| Formula | Symmetry | System | Method | Result | measured |
|---|---|---|---|---|---|
| tetragonal AlHg₂CuTe₄ | I4̄2m | - | r²SCAN+rVV10 | volumetric mass density 6.78 g/cm3; signed distance to the hull of all other phases (positive above) 7 meV atom⁻¹; energy of cohesion 2.68 eV atom⁻¹ | - |
| C34H26 | P-1 | - | r²SCAN+rVV10 | electron band mass 2.70 m0 | - |
| rock-salt SrO | Fm-3m | - | HSE06+BSE | refractive index at λ = 589 nm from the Bethe–Salpeter equation 2.050 | refractive index = 1.87 (average index) |
| monoclinic GaAu₁₁Ba | C2/m | - | r²SCAN | interband ε_2 at 3 eV 8.9; interband ε_2 at 5 eV 5.2 | - |
| monoclinic MgCd(NO₂)₄·2H₂O | C2/c | - | r²SCAN | modulus of elasticity in shear 10.8 GPa; elastic modulus 28.4 GPa; transverse contraction ratio 0.32; volumetric mass density 2.51 g/cm3; inverse volume compressibility 25.7 GPa; elastic anisotropy index Aᵁ 0.18 | - |
| α-sodium metavanadate | - | - | r²SCAN0 | calculated minimum direct energy gap 6.14 eV | band gap = 3.1 eV (powder, 295 K, diffuse reflectance) |
| cubic ZnCu₂O₄(111) surface | Fd3̄m | Cu termination above Zn, from the bulk band edges | HSE06 | surface electron affinity 2.69 eV | - |
| AlN | F-43m | - | HSE06 | calculated VBM–CBM gap 4.58 eV | band gap = 5.4 eV (zincblende, 298 K) |
| orthorhombic PtSrGe₃ | Fmm2 | - | PET-MAD-S 1.6 (machine-learned potential) | volume 20.7 Å3/atom | - |
| tetragonal Ag₃IrLa₄ | P4/mmm | - | r²SCAN | mean Bader basin volume V_Bader of La 23.5 Å3; mean Bader basin volume V_Bader of Ir 28.8 Å3; mean Bader basin volume V_Bader of Ag 29.6 Å3 | - |
| trigonal In₈Ba₄AsP₇ | P3m1 | start: r²SCAN, carriers: holes | G₀W₀@r²SCAN, with spin-orbit coupling where it matters, averaged at 300 K, over all directions | average hole effective mass (G0W0) 0.18 m0 | - |
| Hf3Zr3FeGa2 | P-62m | - | r²SCAN | unscreened plasma frequency 3.06 eV; RMS Fermi velocity 2.50 ×10⁵ m/s; ρ·λ 16.0 ×10⁻¹⁶ Ω m²; minimum plasma frequency 1.69 eV; largest principal plasma frequency 4.73 eV; ρ × λ (best axis) 7.92 ×10⁻¹⁶ Ω m² | - |